formula  symmetry  case  functional  volume [Å³ per atom]  observed
orthorhombic B₄NAs₃  Amm2  -  WC  11.8  -
rhombohedral B₂Al₃P₃Sb₂  R3m  -  DFT (PBEsol)  19.5  -
Hf4PtCu  P4/mmm  -  DFT (PBEsol)  18.5  -
monoclinic AuBrF₆  P2₁  -  r²SCAN+rVV10  15.2  volume = 16.37 Å³/atom (diffraction)
cubic cesium hexachlorohafnate (Cs₂HfCl₆)  Fm3̄m  -  PET-OMat-S (machine-learned potential)  34.5  -
hexagonal molybdenum dinitride (MoN₂)  P6̄m2  at 2.5 GPa  DFT (r2SCAN)  9.4  -
monoclinic AlBN₂  Cm  +1% biaxial strain in the (100) plane  DFT-LDA  8.9  -
triclinic chromium tritelluride (CrTe₃)  P1̄  -  r²SCAN+rVV10  29.2  -
orthorhombic AcH(CN₂)  Cmcm  -  DFT (r2SCAN)  14.6  -
rhombohedral Li₃SiS  R3̄m  -  DFT (r2SCAN)  16.0  -
In3GaSe4  R3m  -1.5% biaxial strain in the (0001) plane  HSE06+D3(BJ)  26.4  -
Zn7(SO4)2(OH)10  P-1  -  DFT (r2SCAN)  9.7  -
orthorhombic Be₂Cd₃Se₅  Imm2  -  DFT (r2SCAN)  23.6  -
Sr2ZnPtO6  I4/m  -  DFT (r2SCAN)  12.4  -
monoclinic Ba₅Sb₂O₁₁  C2/c  -  DFT (r2SCAN)  16.3  -
monoclinic Al₁₃Os₄  C2/m  -  DFT (r2SCAN)  15.3  -